Calculated properties

compound & symmetry & system & theory & result & expt. \\
\hline
NbW$_2$Se$_2$S$_3$Cl & Pm & - & HSE06+D3 & net magnetic moment μ 0.00 μ_B/atom & - \\
CsNbB$_2$O$_6$ & Pmn2$_1$ & - & DFT-r2SCAN & largest linear electro-optic coefficient 2.25 pm/V; (n³r)_max 13.8 pm/V; maximum electro-optic figure of merit n³r/ε (ε along the field) 1.31 pm/V & - \\
AgAuAl$_2$O$_4$ & P$\bar{6}$m2 & (1,1) superlattice & LAK & effective mass of electrons 0.54 mₑ & - \\
Fe$_2$P$_2$O$_7$ (ferrous pyrophosphate) & P2$_1$/c & - & r2SCAN+U & volume 11.1 Å^3/atom & volume = 10.37 Å³/atom (296 K, diffraction) \\
ZrTiNb14 & Cmmm & - & DFT-r2SCAN & mean atoms-in-molecules (AIM) basin volume for Zr 16.1 Å³; mean atoms-in-molecules (AIM) basin volume for Ti 12.6 Å³; mean atoms-in-molecules (AIM) basin volume for Nb 18.8 Å³ & - \\
TlFe(AsO$_4$)$_2$ & I$\bar{4}$m2 & - & r2SCAN+U & mean atoms-in-molecules (AIM) basin volume for Tl 13.3 Å³; mean atoms-in-molecules (AIM) basin volume for Fe 8.0 Å³; mean atoms-in-molecules (AIM) basin volume for As 7.8 Å³; mean atoms-in-molecules (AIM) basin volume for O 13.3 Å³ & - \\
Cs$_2$Ag$_2$Ni(SCN)$_6$·2H$_2$O & P2$_1$/c & - & r2SCAN+rVV10 & magnetization 0.046 T & - \\
CaLaIrCu & P3m1 & - & DFT-HSE06 & mean density of states in a window of roughly ±0.2 eV centred on E$_F$ 0.506 states/eV per atom; mean magnitude of the group velocity on the Fermi surface 4.868 10⁵ m/s & - \\
Rb$_3$BiO$_3$ & P2$_1$3 & - & DFT-r2SCAN & calculated min. direct gap (incl. SOC) 3.53 eV & - \\
Zr$_6$C$_2$N & P$\bar{3}$1m & - & DFT-r2SCAN & volume 17.1 Å^3/atom & - \\
BiSb9 & Cm & - & r2SCAN+rVV10 & antimony 5p occupation number per atom 3.2; DOS-weighted average of E − E$_F$ over occupied Sb 5p states -3.42 eV & - \\
CrCoP & Pnma & (001) face, top layer Cr, then P, Co, Co and P & DFT-r2SCAN & E$_{vac}$ − E$_F$ 4.26 eV & - \\